First-principles data

DFT (PBEsol) gives AlGa<sub>5</sub>Si<sub>6</sub>P<sub>6</sub> (space group Cm, monoclinic) an incompressibility of 87 GPa. r²SCAN shifted to the HSE06 gap predicts that the calcium niobium fluoride CaNbF<sub>6</sub> (space group C2, monoclinic) has a static refractive index n(0) of 1.49, an ε<sub>∞</sub> of 2.23, a RI at 589 nm of 1.52, an optical birefringence (λ → ∞) of 0.019, a birefringence at 589 nm of 0.021 and a direct absorption onset at α = 1 μm⁻¹ of 2.39 eV. Measurements on Ag2ZnSiS4 (Pc) find an optical gap of 3.28 eV (at an unstated temperature, by diffuse reflectance spectroscopy). Measurements on Ag2ZnSiS4 (monoclinic, Pc) find a band gap of 3.28 eV (direct). GW (G0W0@r²SCAN) gives Ag2ZnSiS4 (space group Pmn21) a computed E<sub>g</sub>^dir of 2.74 eV, a quasiparticle weight at the valence band maximum of 0.77, a QP weight at the CBM of 0.81, a computed E<sub>g</sub> (with SOC) of 2.74 eV and a computed direct gap E<sub>g</sub>,dir with spin-orbit coupling included of 2.74 eV. DFT (PBEsol) predicts that Hf<sub>Ti</sub> in lanthanum titanium antimonide La<sub>3</sub>TiSb<sub>5</sub> (space group P6<sub>3</sub>/mcm, hexagonal) (1 in 4) (remark: doubtful) has a density of states within about 0.4 eV of the Fermi energy of 0.365 states/eV per atom. r2SCAN meta-GGA predicts that the vanadium manganese indium carbide VMn<sub>3</sub>In<sub>2</sub>C<sub>2</sub> (space group P3m1, trigonal) has a volume per atom of 13.1 Å3/atom. r²SCAN+rVV10 with HSE06 band edges predicts that a W(110) coating on Sr-ended SrSnO<sub>3</sub>(010) has an electron Schottky barrier of -0.25 eV. DD-r²SCANH predicts that C<sub>6</sub>F<sub>4</sub>I<sub>2</sub> (space group P2<sub>1</sub>/c, monoclinic) (+2% biaxial strain in the (001) plane, other dimensions held) has a computed smallest direct gap of 5.691 eV. In experiments on K2CrO4 (Pnma), the refractive index is 1.722 (tarapacaite, α, orthorhombic, single crystal, at 589 nm). HSEsol predicts that β-potassium chromate(VI) (remark: of the electrons alone, at long wavelengths) has an optical refractive index of 1.63 and a birefringence of 0.0190. HSE06 hybrid DFT gives the V 2p3/2 level in cubic zirconium vanadate (space group Pa-3, cubic) a binding energy below the valence band edge of 514.10 eV. r²SCAN+D3(BJ) predicts that C<sub>4</sub>H<sub>8</sub>N<sub>10</sub>O<sub>8</sub> (space group P-1, triclinic) (+1.5% biaxial strain in the (001) plane) (remark: doubtful) has a harmonic average of the effective mass of holes over crystal directions of 6.375 m_0. r²SCAN+U+rVV10 predicts that the cesium manganese tin chloride CsMn<sub>2</sub>SnCl<sub>8</sub> (space group P-3, trigonal) has a valence-band effective DOS at 300 K of 1e+21 cm⁻³, a separation of the two highest valence bands in the VBM spin channel of 1.24 eV and an energy distance to the opposite-spin VBM of 0.90 eV. r²SCAN+U+rVV10 predicts that the calcium manganese iodide CaMn<sub>5</sub>I<sub>12</sub> (space group C2/m, monoclinic) has a Mn spin moment magnitude (with SOC) of 4.63 μB and a total spin moment M<sub>spin</sub> with spin–orbit coupling (SOC) of 5.00 μB per formula unit.